First-principles data

InPt6Co (P4/mmm), biaxially strained by -1% in the (001) plane | PBEsol+DMFT (remark: not the ground state) | electronic specific heat coefficient Cel/T: 53.880 mJ/(mol K²)
KCa12Si4O18(SO4)2F (R-3m) | DFT (r2SCAN) | isochoric molar heat capacity at 50 K: 120 J/(mol K) | isochoric molar heat capacity at 100 K: 354 J/(mol K) | isochoric molar heat capacity at 200 K: 662 J/(mol K) | isochoric molar heat capacity at 298 K: 828 J/(mol K) | isochoric molar heat capacity at 600 K: 1030 J/(mol K) | isochoric molar heat capacity at 1000 K: 1099 J/(mol K)
rock-salt NaH | DFT (r2SCAN) | phonon entropy Sph(50 K): 2.4 J/(mol K) | phonon entropy Sph(100 K): 10.6 J/(mol K) | phonon entropy Sph(200 K): 25.2 J/(mol K) | phonon entropy Sph(298 K): 37.2 J/(mol K) | phonon entropy Sph(600 K): 64.6 J/(mol K) | phonon entropy Sph(1000 K): 88.2 J/(mol K) [experiment: standard entropy = 40 J/(mol K) (298.15 K, evaluated compilation)]
La6Sn2TeSe3 (C2/m) | r²SCAN+rVV10 | energy above the ground-state hull: 23 meV atom⁻¹ | cohesion energy: 5.34 eV atom⁻¹ | Fermi-level density of states: 0.38 per eV per atom | unrenormalised electronic heat capacity coefficient: 10.9 mJ/(mol K²) | ρ: 6.28 g/cc | E_form (SOC): -1.763 eV atom⁻¹
Sc4TiAs5 (I4/m) | DFT (r2SCAN) | energy above the ground-state hull: 29 meV atom⁻¹ | cohesion energy: 4.97 eV atom⁻¹ | Fermi-level density of states: 0.28 per eV per atom | unrenormalised electronic heat capacity coefficient: 6.7 mJ/(mol K²) | ρ: 5.06 g/cc
NiYGe2 (Cmcm) | PBEsol+DMFT | electronic specific heat coefficient Cel/T: 4.396 mJ/(mol K²)
WGd3B7 (Cmcm) | DFT (r2SCAN) | energy above the ground-state hull: 10 meV atom⁻¹ | cohesion energy: 6.32 eV atom⁻¹ | Fermi-level density of states: 0.17 per eV per atom | unrenormalised electronic heat capacity coefficient: 4.5 mJ/(mol K²) | ρ: 9.04 g/cc | E_form (SOC): -0.559 eV atom⁻¹
AlRuNiFe (F-43m) | DFT (r2SCAN) | energy above the ground-state hull: 24 meV atom⁻¹ | cohesion energy: 5.21 eV atom⁻¹ | Fermi-level density of states: 0.56 per eV per atom | unrenormalised electronic heat capacity coefficient: 5.28 mJ/(mol K²) | ρ: 8.04 g/cc
TiScB4 (P6/mmm) | DFT (r2SCAN) | energy above the ground-state hull: 2 meV atom⁻¹ | cohesion energy: 6.59 eV atom⁻¹ | Fermi-level density of states: 0.24 per eV per atom | unrenormalised electronic heat capacity coefficient: 3.42 mJ/(mol K²) | ρ: 4.07 g/cc
NiAs-type ScTe, element: Te | PBEsol, harmonic, at constant volume | harmonic Cv(298 K) from PBEsol: 47.6 J/(mol K)
GaRh2Ce2 (C2/c) | DFT (r2SCAN) | energy above the ground-state hull: 23 meV atom⁻¹ | cohesion energy: 5.16 eV atom⁻¹ | Fermi-level density of states: 1.19 per eV per atom | unrenormalised electronic heat capacity coefficient: 14.05 mJ/(mol K²) | ρ: 8.83 g/cc
InAsO4 (Pnma) | DFT (r2SCAN) | isochoric molar heat capacity at 50 K: 19.8 J/(mol K) | isochoric molar heat capacity at 100 K: 48.6 J/(mol K) | isochoric molar heat capacity at 200 K: 87.6 J/(mol K) | isochoric molar heat capacity at 298 K: 109.2 J/(mol K) | isochoric molar heat capacity at 600 K: 135.6 J/(mol K) | isochoric molar heat capacity at 1000 K: 144.0 J/(mol K) [experiment: InAsO4 (phase not stated): heat capacity = 119.32 J/(mol K) (298 K)]
Mg10Si3O14F4 (Pnnm) | DFT (r2SCAN) | phonon entropy Sph(50 K): 6 J/(mol K) | phonon entropy Sph(100 K): 56 J/(mol K) | phonon entropy Sph(200 K): 232 J/(mol K) | phonon entropy Sph(298 K): 418 J/(mol K) | phonon entropy Sph(600 K): 859 J/(mol K) | phonon entropy Sph(1000 K): 1228 J/(mol K)
In3ErDy2Te6 (C2/m) | r²SCAN+rVV10 (remark: 4f levels left out) | energy above the ground-state hull: 21 meV atom⁻¹ | Fermi-level density of states: 0.016 per eV per atom | unrenormalised electronic heat capacity coefficient: 0.5 mJ/(mol K²) | ρ: 6.74 g/cc | E_form (SOC): -1.114 eV atom⁻¹
LaY6Pd3 (Cmc21) | DFT (r2SCAN) | energy above the ground-state hull: 53 meV atom⁻¹ | cohesion energy: 4.61 eV atom⁻¹ | Fermi-level density of states: 0.76 per eV per atom | unrenormalised electronic heat capacity coefficient: 17.9 mJ/(mol K²) | ρ: 5.94 g/cc
VTaB3 (Cmcm) | DFT (r2SCAN) | energy above the ground-state hull: 19 meV atom⁻¹ | cohesion energy: 7.05 eV atom⁻¹ | Fermi-level density of states: 0.35 per eV per atom | unrenormalised electronic heat capacity coefficient: 4.15 mJ/(mol K²) | ρ: 9.64 g/cc | E_form (SOC): -0.806 eV atom⁻¹
TaMo (Fd-3m) | PBEsol+DMFT | electronic specific heat coefficient Cel/T: 3.700 mJ/(mol K²)
Au3La10As8O10 (I4/m) | DFT (r2SCAN) | energy above the ground-state hull: 0.0 meV atom⁻¹ | cohesion energy: 5.73 eV atom⁻¹ | Fermi-level density of states: 0.06 per eV per atom | unrenormalised electronic heat capacity coefficient: 4.0 mJ/(mol K²) | ρ: 6.93 g/cc | E_form (SOC): -2.476 eV atom⁻¹
CrMg2SO8 (Amm2) | DFT (PBEsol) | average ε∞: 3.190 | average linear thermal expansion coefficient at 300 K: 12.51 ppm/°C | Grüneisen γ(300 K): 0.967 | isobaric heat capacity at 300 K: 205.3 J/(mol K) | S(298.15 K): 196.2 J/(mol K) | zero-frequency electronic refractive index (directional average): 1.786
MgCa2PAs (Cmc21) | DFT (PBEsol) | min. optical phonon freq. at Γ (imag. as negative): 95.35 cm⁻¹ | average ε∞: 8.771 | average linear thermal expansion coefficient at 300 K: 12.75 ppm/°C | Grüneisen γ(300 K): 1.166 | isobaric heat capacity at 300 K: 116.90 J/(mol K) | S(298.15 K): 151.70 J/(mol K)
GaPdSc2 (Fm-3m) | DFT (r2SCAN) | energy above the ground-state hull: 17 meV atom⁻¹ | cohesion energy: 4.53 eV atom⁻¹ | Fermi-level density of states: 0.61 per eV per atom | unrenormalised electronic heat capacity coefficient: 5.72 mJ/(mol K²) | ρ: 6.00 g/cc
RuMoNb6 (Pm-3) | DFT (r2SCAN) | energy above the ground-state hull: 76 meV atom⁻¹ | cohesion energy: 6.41 eV atom⁻¹ | Fermi-level density of states: 0.88 per eV per atom | unrenormalised electronic heat capacity coefficient: 16.64 mJ/(mol K²) | ρ: 9.04 g/cc
InPt3Ba3 (C2/m) | DFT (r2SCAN) | energy above the ground-state hull: 42 meV atom⁻¹ | cohesion energy: 4.47 eV atom⁻¹ | Fermi-level density of states: 0.46 per eV per atom | unrenormalised electronic heat capacity coefficient: 7.49 mJ/(mol K²) | ρ: 9.12 g/cc | E_form (SOC): -0.776 eV atom⁻¹
AuLa (Pnma) | DFT (r2SCAN) | isochoric molar heat capacity at 50 K: 33.2 J/(mol K) | isochoric molar heat capacity at 100 K: 44.6 J/(mol K) | isochoric molar heat capacity at 200 K: 48.4 J/(mol K) | isochoric molar heat capacity at 298 K: 49.2 J/(mol K) | isochoric molar heat capacity at 600 K: 49.8 J/(mol K) | isochoric molar heat capacity at 1000 K: 49.8 J/(mol K)